Computed values

## Pb3MgSe2Te2 (R3m)
r2SCAN results
volume: 30 Å³ per atom

## Ni5O8 (R-3m)
r2SCAN+U results
hole mass (in the ab plane): 1.8 m_e
hole mass (along c): 2.9 m_e

## francium thallium cobalt fluoride (Fr2TlCoF6) (Immm)
r2SCAN+U results
electron density of states mass: 25 m_e
effective density of conduction states at 300 K: 3.1e+21 per cm³
distance to the next conduction band of its spin: 0.24 eV
hole mass: 1.1 m_e
hole density of states mass: 1.4 m_e
effective density of valence states at 300 K: 4e+19 per cm³

## calcium hafnium oxide (Ca2Hf7O16) (R-3), (01-12) face, top layer O, then O, O, Hf and Ca
r2SCAN results
outer atoms move out from slab middle (O): 0.04 Å

## intermetallic ErMn2 (P6_3/mmc)
r2SCAN results
electrons per atom (filled shells, Er 5d): 2.4
band centre from the Fermi level (filled shells, Er 5d): -1.71 eV
electrons per atom (filled shells, Mn 3d): 5.5
band centre from the Fermi level (filled shells, Mn 3d): -3.23 eV

## TiCo2Ga (Fm-3m), +1.5% biaxial strain in the (001) plane
LDA results
calculated band gap: 0.0 eV

## BaMoO4(101) [I4_1/a] covered by PdSi(011) [Pnma]
r2SCAN+rVV10 results
shortest distance across: 1.74 Å
interface dipole: 3.16 eV

## strontium thorium sulfide (Sr3ThS7) (Imm2)
r2SCAN+rVV10 results
electron mass (along a): 0.21 m_e
electron mass (along c): 1.4 m_e
electron mass (along b): 48 m_e

## non-crystalline La40O60 (at.%), substitutional hafnium on the lanthanum site (Hf_La)
HSE06 results
remark: this method missed its lab check; a learned potential made the glass; only 2 of 5 sites gave a value
standard deviation over sites of the vertical level above valence band (charge 0 to +1): 0.32 eV

## Zn2Ge3O8 (P4_332)
r2SCAN results
static dielectric constant: 10

## K2C5O9N8 (P-1)
r2SCAN results
volume: 13 Å³ per atom
measured: volume 12.75 Å³/atom (293 K, diffraction)

## intermetallic ScCu2Zn2 (P2_1/m)
r2SCAN results
mean Bader charge (Sc): 1.58 e
mean Bader charge (Cu): -0.66 e
mean Bader charge (Zn): -0.13 e

## Na2ZnU2(C2O4)6·4H2O (P-1)
r2SCAN+U results
elastic constant (C24): 3.6 GPa
elastic constant (C25): -1.5 GPa
elastic constant (C26): -6.5 GPa
elastic constant (C34): -0.4 GPa
elastic constant (C35): -3.3 GPa
elastic constant (C36): -7.7 GPa

## potassium iridium oxide (K3Ir2O6) (R-3)
r2SCAN results
mean Bader basin volume (K): 20.1 Å³
mean Bader basin volume (Ir): 12.6 Å³
mean Bader basin volume (O): 15.2 Å³

## Cu3Co3Te2O12 (I2_13)
r2SCAN+U with independent particles and r2SCAN+U's gap, at long wavelengths results
long-wave birefringence by independent particles: 0.011
long-wave refractive index by independent particles: 2.20

## K2Cd(CN)4 (Fd-3m)
r2SCAN+rVV10 results
formation energy: -0.1 eV per atom